First-principles data

Ag6SiF12 (R-3) was studied in DFT-r2SCAN, where its stiffness coefficient c15 equals -0.9 GPa. 4Hc-tantalum(IV) selenide was studied in r2SCAN+rVV10, where its magnitude of the Ta spin magnetic moment with spin-orbit coupling equals 0.36 μB and its total ms (with SOC) equals 0.71 μB per formula unit. V_O-mediated N_O diffusion in hexagonal lanthanum sesquioxide (singly negative) was studied in DFT-r2SCAN (remark: At the highest saddle the closed shell isn't the lowest electronic state; this method missed its lab check), where its hopping barrier within the (0 0 1) plane equals 1.85 eV. Zr2CBi (P6_3/mmc, #194) was studied in phonons alone in PBEsol, at 300 K, where its 300 K mean free path of conduction electrons equals 7.5 nm. Within r2SCAN+rVV10, CuAl2(101) (I4/mcm) on a ZnCl2(100) (Pna2_1) substrate is found to have a shortest film–substrate distance of 2.29 angstrom and an interface dipole (ID) of -0.693 eV. Within r2SCAN+rVV10 with HSE06 band edges, a F_Te center in BiGeTe3 (P-31m, #162) is found to have a (+/−) CTL above the VBM of 0.27 eV and a (+/−) CTL below the CBM of 0.48 eV. Within r2SCAN+rVV10, Sr8N4S (F-43m, #216) (temperature: 300 K) is found to have a cubic anharmonicity of the forces at classical thermal amplitudes as a percentage of the harmonic term of 21, a 4ph percentage of the scattering rate of heat-carrying modes of 5 and a wave-like tunneling share of κL in percent of 13. In4GaNAs4 (I-4, #82) was studied in DFT-HSE06, where its heat of formation equals -0.24 eV per atom. Within r2SCAN+rVV10, DyCl3 (Cmcm) (remark: 4f levels left out) is found to have an E_exfol of 15.8 meV Å⁻², an exfoliation energy per atom of 63 meV per atom, a monolayer ionization energy of 7.93 eV, a depth of the monolayer conduction band minimum below the vacuum level of 3.57 eV and a monolayer thickness between outermost atomic centers of 3.94 angstrom. Within DFT-HSE06, a Sn_Bi center in Bi2S6O21 (P-1, #2) (on the 2i (0.33, 0.41, 0.72) site) is found to have a (+/−) CTL above the VBM of 2.42 eV and a (+/−) CTL below the CBM of 3.59 eV. Within r2SCAN+rVV10, Cu6Sn5(100) (C2/c) on a NaBr(110) (Fm-3m) substrate (remark: this method failed a lab check: work of separation) is found to have an ideal work of separation of 0.44 J/m2. Li3CoH6 (C2/m, #12) was studied in the RPA on a reaction (on r2SCAN's orbitals, with some energies from r2SCAN) (remark: from its rivals), where its RPA mean reaction energy for full H2 release equals 1.10 eV per molecule. Within DFT-r2SCAN, BaSr3Zr4O12 (Pm, #6) (temperature: 300 K) is found to have a lattice thermal conductivity (κl) along [100] of 2.8 W/mK, a lattice thermal conductivity along the b axis of 2.5 W/mK and a lattice thermal conductivity κl in the c direction of 2.7 W/mK. Within DFT-r2SCAN, Ruddlesden-Popper Sr2TiO4 (I4/mmm) (at 300 K) is found to have a κ_lat of 6.0 W/mK, an isotopically pure κph of 6.1 W/mK, a lattice thermal conductivity at a crystallite size of 100 nm of 4.6 W/mK, a lattice thermal diffusivity (D_lat) of 2.4 mm²/s, a CV of 2.50 MJ/(m³ K) and an anharmonic linewidth/frequency (heat-capacity-weighted, %) of 3.6. Measurements on Sr2TiO4 (I4/mmm) find a thermal conductivity of 2.9 W/(m K) (film, 200 nm, along c, 295 K, time-domain thermoreflectance). Within DFT-r2SCAN, trisodium orthoborate (P2_1/c, #14) is found to have a heat of formation of -2.14 eV per atom. Within DFT-r2SCAN, LaHf2Ni9 (R-3m, #166) (remark: metallic, and in good metals electrons carry most of the heat) is found to have a K/μ of 2.49, a longitudinal sound velocity vL of 5.02 km s⁻¹, a transverse elastic wave velocity vt of 2.57 km s⁻¹, an average sound velocity of 2.88 km s⁻¹, a θ_Debye of 359 K and an amorphous limit of the lattice thermal conductivity of 0.99 W/mK. Gd3ZnO (Pm-3m, #221) was studied in DFT-r2SCAN, where its EFG Vzz (Gd) equals -11.5 ×10²¹ V/m², its asymmetry parameter η of the Gd EFG tensor equals 0.12, its magnitude of e²qQ/h at the Gd site equals 353 MHz, its highest-frequency Gd NQR line equals 177 MHz, its EFG Vzz (Zn) equals -0.44 ×10²¹ V/m² and its asymmetry parameter η of the Zn EFG tensor equals 0.00. ScMgPt2Al2 (P-3m1, #164) was studied in DFT-r2SCAN, where its ratio of absorption cross-section to particle volume for a small sphere suspended in water at wavelengths of 400 to 700 nm equals 22 μm²/μm³ and its ratio of absorption cross-section to particle volume for a small sphere suspended in water at wavelengths of 700 to 1350 nm equals 5.7 μm²/μm³. Within DFT-r2SCAN, Y5Au4Zn (P4/mmm, #123) is found to have a color coordinate L* of 71, a redness (a*) of 1, a b* (CIELAB color) of 8 and a chroma C* of 8. Within r2SCAN+rVV10, amorphous Al0.67Zr0.27Nb0.06Ox (remark: a learned potential made the glass; this method failed its lab check; its conductivities tend to be low) is found to have a vibrational thermal conductivity at 600 K in the Allen–Feldman model of 1.44 W/mK. Within r2SCAN+rVV10 with HSE06 band edges, the LaAsTe(101) (Pnma)/C(111) (Fd-3m) heterojunction is found to have a valence band discontinuity ΔEv (positive if higher in LaAsTe) of 1.23 eV and a conduction band discontinuity ΔEc (positive if higher in LaAsTe) of -3.62 eV. Within DFT-r2SCAN, Zr4Mn3Ir (P2/m) is found to have a Fermi-level density of states of 0.73 per eV per atom. SnMg7S6Se2 (P3m1, #156) was studied in r2SCAN+rVV10, where its conduction-band effective mass equals 1.11 m0. Within DFT-r2SCAN, CuSnF6 (C2/c) is found to have a modulus of rigidity of 26.1 GPa, a Young's modulus of 64.8 GPa, a Poisson's ratio σ of 0.24, a theoretical density of 4.81 g/cc, a K of 38.2 GPa and an elastic anisotropy (universal index) of 0.71. CaIr2P2 (P3221) was studied in DFT-r2SCAN, where its DOS effective mass md* of the conduction band equals 4.1 m0, its CB effective density of states at 300 K equals 2.1e+20 per cm³, its energy difference between the first and second conduction bands equals 0.16 eV, its hole effective mass equals 0.86 m0, its hole DOS mass mdh equals 2.8 m0 and its effective density of states for holes at T = 300 K equals 1.2e+20 per cm³. Ti3NbN4 (Pm-3m, #221) was studied in DFT-r2SCAN, where its plasma frequency equals 8.4 eV, its rms electron speed at EF equals 0.78 ×10⁶ m/s, its D(EF) including both spins equals 0.43 per eV per atom, its dimensionless electron–phonon coupling (EPC) strength λ equals 1.21, its transport e-ph coupling strength (λtr) equals 1.79 and its phonon energy at which the cumulative transport electron-phonon coupling reaches half its total equals 20 meV. Cr2Ge (P-3m1) was studied in DFT-r2SCAN, where its theoretical density equals 6.42 g/cc, its energy relative to competing phases equals 69 meV per atom, its cohesive energy equals 3.56 eV per atom and its electronic density of states at the Fermi level N(EF) equals 0.39 per eV per atom. MoP on ZnO(10-10) was studied in DFT-r2SCAN, where its interface energy equals 1.67 J/m2. Na3NiCo3O8 (R-3m, #166) was studied in DFT-HSE06, where its calculated E_gap equals 2.62 eV. K2NaUBr6 (Fm-3m, #225) was studied in DFT-PBEsol, where its heat of formation equals -1.54 eV per atom. Within vdW-DF-C09, Mg5ZnSe2Te4 (P3m1, #156) is found to have a heat of formation of -0.87 eV per atom. Within HSE06 with spin–orbit coupling, electrons in Ag2HgGeTe2Se2 (C2) is found to have a (S²σ/τ)_max at T = 300 K subject to abs(S) ≥ 100 μV/K of 1.1 ×10¹⁰ W/(m K² s) and a (S²σ/τ)_max at T = 600 K subject to abs(S) ≥ 100 μV/K of 4.0 ×10¹⁰ W/(m K² s).